Computed values

1. Fe2Co2Pd3 in R3m: DFT-HSE06 average DOS within approximately ±0.2 eV of the Fermi level 0.406 states/eV per atom, spin polarisation in the vicinity of the Fermi level -44.71 %, largest on-site spin moment 3.381 Bohr magnetons
2. Bi2Te3-type In2Te3: HSEsol average DOS within approximately ±0.2 eV of the Fermi level 0.182 states/eV per atom
3. SnPb3CGe3 in P3m1: PBEsol+SOC average DOS within approximately ±0.2 eV of the Fermi level 0.249 states/eV per atom
4. FeCu4In in F-43m: DFT-PBEsol (remark: not the ground state) average DOS within approximately ±0.2 eV of the Fermi level 1.128 states/eV per atom, spin polarisation in the vicinity of the Fermi level -62.69 %, shear modulus (VRH average) 36.70 GPa, Hill-averaged Young's modulus 101.2 GPa, single-crystal elastic constant C11 169.1 GPa, single-crystal elastic constant C12 124.6 GPa
5. L12 FePd3: r2SCAN-L average DOS within approximately ±0.2 eV of the Fermi level 0.782 states/eV per atom, spin polarisation in the vicinity of the Fermi level -55.31 %, largest on-site spin moment 3.330 Bohr magnetons [observed: ordered moment 2.73 μB (ordered AuCu3 type, for Fe)]
6. Sr2PtAl in R3m, -1% uniaxial strain along [11-20]: r2SCAN+SOC average DOS within approximately ±0.2 eV of the Fermi level 0.772 states/eV per atom, ⟨vF⟩ 4.211 10⁵ m/s
7. cubic perovskite SrTaO3 in Pm-3m: WC average DOS within approximately ±0.2 eV of the Fermi level 0.228 states/eV per atom
8. LaYCu2Ga6 in Amm2: DFT-r2SCAN average DOS within approximately ±0.2 eV of the Fermi level 0.271 states/eV per atom